First-principles data

formula & symmetry & case & functional & remark & result & experimental value \\
\hline
FeCu$_2$F$_6$ & P2$_1$/c, monoclinic & - & r2SCAN+U & - & energy above hull (E$_{hull}$) 60 meV/atom; mass per unit volume 4.46 g/cm³ & - \\
Sn2S3 & P21/m & - & r2SCAN+rVV10 & - & C$_{11}$ 27.4 GPa; C$_{12}$ 29.2 GPa; C$_{13}$ 29.0 GPa; C$_{22}$ 122 GPa; C$_{23}$ 32.5 GPa; C$_{33}$ 52.7 GPa & - \\
Ag$_3$Cu$_2$La & P6/mmm, hexagonal & - & SevenNet-l3i5 (machine-learned potential) & - & atomic volume 19.6 A^3/atom & - \\
CdBa & Pm$\bar{3}$m, cubic & - & r2SCAN+rVV10 & - & mass per unit volume 5.61 g/cm³; energy above the lowest-energy combination of other phases -23 meV/atom; atomization energy per atom 2.12 eV atom⁻¹; density of states at the Fermi level 0.69 per eV per atom & - \\
BaAsF$_7$ & P$\bar{1}$, triclinic & potassium-on-barium substitution & r2SCAN with HSE06 band edges & - & FWHM at 300 K of the luminescence from electron capture by a centre of charge 0 1.03 eV & - \\
InAu$_2$Mg$_3$ & P$\bar{3}$m1, trigonal & - & r2SCAN & - & mass per unit volume 8.51 g/cm³; energy above the lowest-energy combination of other phases 34 meV/atom; atomization energy per atom 2.85 eV atom⁻¹; density of states at the Fermi level 0.25 per eV per atom & - \\
Cd$_2$Mg$_2$S$_3$Se & R3m, rhombohedral & neutral selenium monovacancy, 32-atom cell, chemical potentials of the pure elements & HSE06 & doubtful: it includes the strain energy of another functional's geometry & defect formation energy 2.91 eV & - \\
AlNiMn$_2$ & I$\bar{4}$m2, tetragonal & - & r2SCAN + SOC & - & spin magnetization μ₀M 0.20 T & - \\
C2H8B2F6LiNO & Cmcm, #63 & - & r2SCAN+rVV10 and r2SCAN & - & Fröhlich polaron constant α of conduction electrons 3.16; conduction-band polaron binding energy 224 meV; effective mass of the electron polaron 2.1 m_e; α$_h$ 6.93; average LO phonon energy 68 meV & - \\
zincblende beryllium sulfide & - & +2% (110) biaxial strain & HSE06 & - & calculated E$_{gap}$ 4.06 eV & unstrained BeS (F-43m): band gap = 5.5 eV \\
amorphous Si$_{0.186}$C$_{0.733}$N$_{0.081}$:H (14 at.% H, ρ = 2.438 g/cm³) & - & - & r2SCAN+rVV10 & a learned potential made the glass & isochoric specific heat capacity from harmonic phonons at 100 K 0.163 J/(g K); isochoric specific heat capacity from harmonic phonons at 150 K 0.322 J/(g K); isochoric specific heat capacity from harmonic phonons at 200 K 0.485 J/(g K); isochoric specific heat capacity from harmonic phonons at 250 K 0.640 J/(g K); isochoric specific heat capacity from harmonic phonons at 300 K 0.783 J/(g K); isochoric specific heat capacity from harmonic phonons at 400 K 1.02 J/(g K) & - \\
HfFeB4 & Cmmm & - & r2SCAN & - & maximum integrated spin magnetization within an atomic sphere 1.07 μB & - \\
Hg$_4$Cd$_2$TeS$_3$Se$_2$ & P1, triclinic & - & PBEsol & - & calculated E$_{gap}$ 0.00 eV & - \\
Zn$_4$AgIrLa$_2$ & Amm2, orthorhombic & - & r2SCAN & - & absorption cross section per unit volume of a small sphere in water from 400 to 700 nm 17 μm²/μm³; absorption cross section per unit volume of a small sphere in water from 700 to 1350 nm 5.2 μm²/μm³ & - \\
CuNiS4 & C2/c & - & r2SCAN+rVV10 & - & bulk modulus under hydrostatic loading 13.0 GPa & - \\
Zr2Ni6Zn & P-3m1 & - & r2SCAN & - & hyperbolic spectral bandwidth Δ(ħω) 0.00 eV; ⟨ε$_2$^inter⟩ (800–2500 nm) 46 & - \\
Zn$_2$CaCs$_2$S$_4$ & C2/m, monoclinic & - & MGGAC & doubtful & harmonic mean of the directional hole effective masses 1.007 m_e & - \\
Ba$_2$UO$_{10}$P$_2$ & P$\bar{1}$, triclinic & - & r2SCAN & - & atomic volume 15.9 A^3/atom & volume = 15.52 Å³/atom (293 K, diffraction) \\
SrRhSn3 & I4mm & - & r2SCAN & - & density of states at the Fermi energy including spin-orbit interaction 0.36 per eV per atom & - \\
SnZnCu$_2$TeSe$_3$ & Cm, monoclinic & - & r2SCAN+rVV10 & - & C$_{46}$ -0.2 GPa & - \\
Mo$_2$Cu$_3$O$_9$ & P$\bar{1}$, triclinic & - & r2SCAN & - & rms atomic displacement of copper per Cartesian direction at 0 K 0.045 angstrom; rms atomic displacement of molybdenum per Cartesian direction at 0 K 0.037 angstrom; rms atomic displacement of oxygen per Cartesian direction at 0 K 0.066 angstrom & - \\
Y$_6$GeC$_2$S$_3$ & C2/m, monoclinic & - & r2SCAN & - & shear modulus 65.9 GPa; Young's modulus of elasticity 160 GPa; transverse contraction ratio 0.22; mass per unit volume 4.88 g/cm³; bulk modulus under hydrostatic loading 93.9 GPa; universal elastic anisotropy (A$_U$) 0.23 & - \\
Sr2Ag3Zn4Sn & P-4m2 & - & r2SCAN & - & electric field gradient (EFG) V$_{zz}$ at strontium nuclei 1.93 ×10²¹ V/m²; electric field gradient asymmetry η at the strontium nucleus 0.77; modulus of the strontium nuclear quadrupole coupling e²Qq/h 14.2 MHz; highest nuclear quadrupole resonance frequency of strontium 2.25 MHz; electric field gradient (EFG) V$_{zz}$ at tin nuclei -10.4 ×10²¹ V/m²; electric field gradient asymmetry η at the tin nucleus 0.00 & - \\
Ni$_9$FeTa$_2$ & P4/mmm, tetragonal & - & r2SCAN & - & magnetization 0.39 T; spin polarization at the Fermi level -25 % & - \\
Pt$_2$CoSc$_8$ & C2/m, monoclinic & - & r2SCAN & - & worst-axis resistivity scaling figure of merit ρ$_0$ × λ 37.6 ×10⁻¹⁶ Ω m²; spin polarisation of the current -13 % & - \\
BaGeO$_3$(001) (P2$_1$2$_1$2$_1$)/AlF$_3$(0001) (R$\bar{3}$c) & - & - & r2SCAN+rVV10 & - & work of separation W$_{sep}$ 1.10 J/m2; minimum interfacial distance 1.75 angstrom; interface dipole barrier -3.00 eV & - \\
Sn$_2$GaTi$_6$ & P31m, trigonal & neutral tin monovacancy, 27-atom supercell & PBEsol & - & DOS within ~0.4 eV of E$_F$ 1.139 states/eV per atom & - \\
C$_{14}$H$_{13}$NO$_7$ & P2$_1$, monoclinic & - & r2SCAN+rVV10 shifted to the HSE06 gap & - & static refractive index n(0) 1.80; high-frequency dielectric constant 3.23; n(589 nm) 1.89; static electronic birefringence 0.327; Δn at 589 nm 0.413; V$_d$ 9.6 & - \\
MoGe2 & Pnma & - & r2SCAN & - & vibrational free energy F$_{vib}$ at T = 50 K 37 meV/atom; vibrational free energy F$_{vib}$ at T = 100 K 36 meV/atom; vibrational free energy F$_{vib}$ at T = 200 K 22 meV/atom; vibrational free energy F$_{vib}$ at T = 298 K -2 meV/atom; vibrational free energy F$_{vib}$ at T = 600 K -118 meV/atom; vibrational free energy F$_{vib}$ at T = 1000 K -330 meV/atom & - \\
TiZr$_{12}$Mg$_3$ & P4/mmm, tetragonal & - & r2SCAN & - & ε$_2$ at 0.5 eV excluding the intraband (Drude) term 92; ε$_2$ at 0.75 eV excluding the intraband (Drude) term 74; ε$_2$ at 1 eV excluding the intraband (Drude) term 55; ε$_2$ at 1.25 eV excluding the intraband (Drude) term 42; ε$_2$ at 1.5 eV excluding the intraband (Drude) term 30; ε$_2$ at 2 eV excluding the intraband (Drude) term 20 & - \\
SrN$_6$ & Fddd, orthorhombic & silicon-on-nitrogen substitution (3-fold site), sublattice concentration 1/36 & r2SCAN+D4 & - & total spin magnetic moment of the cell 1 μB; largest atomic spin magnetic moment 0.180 μB & - \\
rubidium metaphosphate (RbPO$_3$) & P2$_1$/c, monoclinic & - & r2SCAN & - & energy above hull (E$_{hull}$) 0.0 meV/atom; atomization energy per atom 4.98 eV atom⁻¹; mass per unit volume 3.05 g/cm³ & - \\